With SevenNet-l3i5 (machine-learned potential), we obtain for ZrHfC (R3m) (remark: without LO-TO splitting) a top optical phonon of 531 cm-1. Calculations on orthorhombic LuFeO3 (Pnma) (gap: HSE06, wavelength: 589, thickness: 500) with r2SCAN+U with independent particles and HSE06's gap, at long wavelengths yield a long-wave refractive index by independent particles of 2.20 and a long-wave birefringence by independent particles of 0.053. With r2SCAN+U+rVV10, we obtain for CoPO3F (Cmc21) a density of 3.84 g/cm³ and an energy above competing phases of 14 meV/atom. Calculations on ordered In0.5Ga0.5N (P-4m2) (-1% biaxial strain in the (110) plane) with GGA-PBEsol yield a longitudinal speed of sound in a polycrystal of 6.252 km/s, a transverse speed of sound in a polycrystal of 3.300 km/s and an elastic Debye temperature of 464.4 K. Calculations on Li2PdAt6 (P-31m) with HSE06 with spin-orbit coupling yield a band gap by HSE06 with spin-orbit coupling of 0.00 eV, an inversion energy by HSE06 (negative if inverted) of -0.40 eV and a topological band gap by HSE06 of 0.00 eV. Calculations on NaCaTa2N4 (R-3m) with r2SCAN+rVV10 yield a volume of 11.8 Å³/atom. Calculations on a sheet of BiSbSTe2 (R3m) (2 layers) with PET-OMAD-S+D3(BJ) (machine-learned potential) yield a cleavage energy of 0.75 J/m2. Measurements on In0.25Ga0.75As (alloy, F-43m) find a band gap of 1.18 eV (film, strained on GaAs, optical measurement). With GLLB-SC, we obtain for ordered In0.25Ga0.75As (I-42m) a calculated smallest direct gap of 0.586 eV. With GGA-PBEsol, we obtain for α-MoB2 (on the lattice of NbB2) a resistivity times mean free path, ρλ (mean over directions) of 5.288 10⁻¹⁶ Ω m², a resistivity times mean free path, ρλ (in the basal plane) of 5.847 10⁻¹⁶ Ω m², a resistivity times mean free path, ρλ (along c) of 4.440 10⁻¹⁶ Ω m², a Poisson's ratio (Hill average) of 0.276, a longitudinal speed of sound in a polycrystal of 7.812 km/s and a transverse speed of sound in a polycrystal of 4.348 km/s. As measured, ErAlO3 (Pnma) has a static permittivity of 16 (perovskite, ceramic, at microwave frequency). With r²SCAN, we obtain for ErAlO3 (Pnma) a static permittivity of 15.8. With r2SCAN+rVV10, we obtain for ordered BiBr1.5Cl1.5 (P-31m) a volume of 33.1 Å³/atom. With r2SCAN, we obtain for WSe2 grown in a hydrogen ambient (10^−3.5 bar, 600 °C, anion share 0.3) with Nb at a doping level of 10^17.1 cm⁻³ and given a post-growth anneal at 425 °C a log10 of the holes per cm³ of 17.02 and a supersaturation of -1.15 eV. Calculations on SrAcCuH6 (Cm) with r2SCANh yield a calculated band gap of 1.54 eV. With GGA-PBE, we obtain for RuVN2 (P-6m2) a volume of 9.4 Å³/atom. With r²SCAN, we obtain for Ca(N3)2 (C2/m) a calculated least direct gap of 3.10 eV. With r2SCAN+rVV10, we obtain for NaNi2TeO6 (P1) a density of 5.74 g/cm³, an energy above competing phases of 93 meV/atom and a cohesive energy of 4.31 eV/atom. Calculations on VNiB3 (Cmcm) (element: Ni) with r2SCAN, harmonic yield a root-mean-square displacement of Ni along one axis at 298 K by r2SCAN of 0.062 Å. Calculations on CsCoScTe3 (Cmcm) with r²SCAN yield a net moment of 0.00 μB/atom. Experimentally, MgGa2Se4 (defect chalcopyrite-like, tetragonal, I-4) has a band gap of 2.96 eV (powder, 300 K, UV-Vis-NIR diffuse reflectance). Calculations on MgGa2Se4 (Pc) with r2SCAN+D3 yield a calculated band gap of 2.51 eV. Calculations on AgPaO3 (R-3c) (temperature: 300) with Boltzmann equation in PET-MAD, on a structure that the potential relaxed and DFT didn't yield a mean lattice thermal conductivity at 300 K by the Boltzmann equation in a learned potential of 4.01 W/(m K), a lattice thermal conductivity in its best direction at 300 K by the Boltzmann equation in a learned potential of 4.26 W/(m K), a lattice thermal conductivity in its worst direction at 300 K by the Boltzmann equation in a learned potential of 3.89 W/(m K), a ratio of the best direction's lattice thermal conductivity to the worst's at 300 K by the Boltzmann equation in a learned potential of 1.10, a mean lattice thermal conductivity with one isotope of each element at 300 K by the Boltzmann equation in a learned potential of 4.02 W/(m K) and a mean width of the phonons, as a share of their frequency, at 300 K by the Boltzmann equation in a learned potential of 2.8 %. With r²SCAN, we obtain for Li4SbF7 (F-43m) a density of 2.87 g/cm³, an energy above competing phases of 82 meV/atom and a cohesive energy of 4.11 eV/atom. Calculations on Cu2ZnSnS4 (Pc) with HSE yield a calculated band gap of 1.36 eV. With rSCAN, we obtain for Li2CuSb (P63/mmc) a density of states within about 0.2 eV of the Fermi level of 0.074 states/eV per atom. With HSE, we obtain for TlLa2Cl7 (P1) a calculated least direct gap of 5.59 eV and a density of 3.49 g/cm³.